First-principles data

Within r2SCAN with HSE06 band edges, interstitial H in cubic double perovskite Ba$_2$MgWO$_6$ (at the defect's most favorable μ limit) (remark: further charges may be stable) is found to have an energy of formation for net charge +1 with the electron chemical potential at the VBM of -1.48 eV and an energy of formation for net charge 0 with the electron chemical potential at the VBM of 1.98 eV. Within r2SCAN meta-GGA, CuGe$_2$SiP$_4$ (No. 121) is found to have a Bader partial charge averaged over Cu sites of 0.28 e, a Bader partial charge averaged over Ge sites of 0.67 e, a Bader partial charge averaged over Si sites of 2.07 e and a Bader partial charge averaged over P sites of -0.92 e. Mg$_2$GeO$_4$ (No. 62) was studied in HSE06 hybrid DFT, where its computed minimum direct band gap equals 5.47 eV. Experimentally, Mg2GeO4 (spinel, Fd-3m) has an optical gap of 5.1 eV (film, spectroscopic ellipsometry). Within r2SCAN meta-GGA, Ni$_3$Cu$_2$Ge (No. 65) is found to have an energy width ΔE of the hyperbolic window of 0.00 eV and an avg. Im ε$_{inter}$ for λ from 800 to 2500 nm of 37. Within r2SCAN shifted to the HSE06 gap, SmBiO4 (C2/c) (remark: 4f levels left out) is found to have a computed absorption onset energy minus bandgap of 0.15 eV, a threshold energy for direct absorption of 10 per micrometer of 3.11 eV, a 589 nm absorption coefficient due to k-conserving transitions of 0.00 per μm and an ideal solar cell efficiency for a 0.5 μm thick absorber with direct absorption only of 13.1 %. Within r2SCAN+DMFT at 600 K with a fixed double counting, YMnNi$_4$ (No. 216) (double counting: fixed, bands: r2scan, kelvin: 600) is found to have a DMFT magnetic-ion character of the band-edge states (lesser of the two edge values, 0 if there is no gap or a broad band defines it) of 0.00 % and an average long-lived magnetic moment of the Mn atoms from DMFT of 3.84 μB. Within r2SCAN+rVV10, monoclinic C₆H₁₀EuN₃O₁₁P₂ (C2/c) is found to have an electron occupation of the 1s subshell per hydrogen atom of 0.6 and a VBM-referenced center of mass of the occupied H 1s partial DOS of -5.23 eV. Within r2SCAN meta-GGA, TiTaFe2 (Fm-3m) is found to have an electron occupation of the 3d subshell per titanium atom of 2.9, an E$_F$-referenced center of mass of the occupied Ti 3d partial DOS of -2.22 eV, an electron occupation of the 5d subshell per tantalum atom of 4.1, an E$_F$-referenced center of mass of the occupied Ta 5d partial DOS of -2.76 eV, an electron occupation of the 3d subshell per iron atom of 6.9 and an E$_F$-referenced center of mass of the occupied Fe 3d partial DOS of -2.04 eV. Y8PtGa2 (C2/m) was studied in r2SCAN meta-GGA, where its elastic constant C$_{44}$ equals 43.0 GPa, its elastic constant C$_{55}$ equals 17.9 GPa, its elastic constant C$_{66}$ equals 40.0 GPa, its elastic constant C$_{15}$ equals 4.1 GPa, its elastic constant C$_{25}$ equals -2.8 GPa and its elastic constant C$_{35}$ equals -7.0 GPa. Within DFT (PBEsol), β-Si$_3$N$_4$ is found to have a mean atomic volume of 10.5 Å³ per atom. In the lab, Si3N4 (P63/m) shows a volume of 10.39 Å³/atom (150 K, diffraction). Within r2SCAN meta-GGA, RaMnS$_3$ (No. 194) is found to have an average volume of radium atoms by Bader partitioning of 29.7 Å^3, an average volume of manganese atoms by Bader partitioning of 8.9 Å^3 and an average volume of sulfur atoms by Bader partitioning of 26.0 Å^3. CuCdScO$_3$ (No. 160) was studied in HSE06 hybrid DFT, where its computed minimum direct band gap equals 2.74 eV. Within r2SCAN meta-GGA, LaY2In2 (Cmcm) is found to have a real part of the dielectric function at 633 nm of -5.2 and an imaginary dielectric function ε$_2$(633 nm) of 23. Within r2SCAN meta-GGA, SrMnRhGe2 (I-4m2) is found to have a plasma frequency of 2.23 eV, an rms electron group velocity at E$_F$ of 2.98 ×10⁵ m/s, a bulk resistivity × electron mean free path of 31.6 ×10⁻¹⁶ Ω m², an ω$_p$,min of 1.84 eV, a maximum plasma energy ħω_p of 2.41 eV and a ρ × λ (best axis) of 26.4 ×10⁻¹⁶ Ω m². Within HSE06 hybrid DFT, Ni3S (Cmcm) is found to have a frequency of the lowest Γ-point optical mode (negative values denote imaginary frequencies) of 95.21 cm^-1. Pt4Cu5Ge (P-1) was studied in HISS, where its electronic density of states near the Fermi level (within about 0.4 eV) equals 0.216 states/eV per atom. Within r2SCAN+rVV10, C$_3$H$_5$N$_3$O$_5$Sr (No. 46) is found to have a zz component of the Sr electric-field-gradient tensor in its principal axis system of -3.71 ×10²¹ V/m², an EFG asymmetry parameter η at the Sr site of 0.70, a Sr quadrupolar coupling constant C$_Q$ (absolute value) of 27.4 MHz and a highest NQR transition frequency for Sr of 4.37 MHz. Within r2SCAN+rVV10, ErSb (100) on top of Ba$_4$Ta$_2$O$_9$ (0001) is found to have a shortest interatomic distance across the interface of 3.59 Å and an interface dipole potential step ΔV of 0.69 eV. IrPt$_2$Fe (No. 47) was studied in r2SCAN meta-GGA (remark: not the ground state; doubtful), where its frequency of the lowest Γ-point optical mode (negative values denote imaginary frequencies) equals 86.17 cm^-1. Within r2SCAN meta-GGA, CsTh$_2$Te$_3$ (No. 194) is found to have a shear modulus G of 15 GPa and a Young's modulus of 38 GPa. RaHg$_5$ (No. 191) was studied in r2SCAN meta-GGA, where its first-neighbor distance r(Hg–Hg) equals 3.09 Å and its minimum radium–mercury bond distance d$_{min}$ equals 3.60 Å. Nd2CoPtO6 (P21/c) was studied in r2SCAN+U, where its conduction-band density-of-states effective mass equals 4.3 mₑ, its effective conduction band density of states (300 K) equals 2.2e+20 cm^-3, its energy of the next same-spin conduction band above the lowest conduction band equals 0.00 eV, its effective mass (holes) equals 2.1 mₑ, its hole density-of-states effective mass equals 2.2 mₑ and its effective density of states at the valence band edge at room temperature equals 8.1e+19 cm^-3. A Hg-site vacancy in HgCd$_3$Se$_4$ (No. 215) was studied in HSE06 hybrid DFT (remark: further charges may be stable), where its ε(2+/0) − E$_v$ equals 0.48 eV, its E$_c$ − ε(2+/0) equals 0.58 eV, its ε(0/2-) − E$_v$ equals 0.55 eV and its E$_c$ − ε(0/2-) equals 0.52 eV. Within r2SCAN meta-GGA, Ba$_4$IrAu (No. 140) is found to have a mean atomic volume of 38.7 Å³ per atom. Mo2SeS3 (P3m1) was studied in vdW-DF3-opt2, where its mean atomic volume equals 18.4 Å³ per atom. Within r2SCAN+D3(BJ), C$_{26}$H$_{10}$F$_4$S$_4$ (No. 14) (at p = 2 GPa) (remark: doubtful: the k-points may have missed a band edge, or a crossing of bands) is found to have a reciprocal of the direction-averaged inverse hole effective mass of 4.159 mₑ. Within r2SCAN meta-GGA, LaMgNi (No. 189) is found to have an electronic density of states at the Fermi level N(E$_F$) of 0.77 per eV per atom. Ba$_4$PdCu$_3$ (No. 25) was studied in r2SCAN meta-GGA, where its ρλ product along the least favorable axis equals 37.6 ×10⁻¹⁶ Ω m². BaCuZn$_2$Ga (No. 44) was studied in DFT (PBEsol), where its E$_{form}$ equals -0.19 eV/atom. Sc$_2$SiGeS$_6$ (No. 146) (in the unit cell of Sc$_2$SiGeSe$_6$) was studied in rVV10, where its frequency of the lowest Γ-point optical mode (negative values denote imaginary frequencies) equals 95.47 cm^-1. Ag$_2$InGaSeTe$_3$ (No. 1) was studied in LAK, where its reciprocal of the direction-averaged inverse hole effective mass equals 0.228 mₑ. La$_2$Pd$_6$GeB (No. 166) was studied in r2SCAN meta-GGA, where its computed band gap equals 0.00 eV.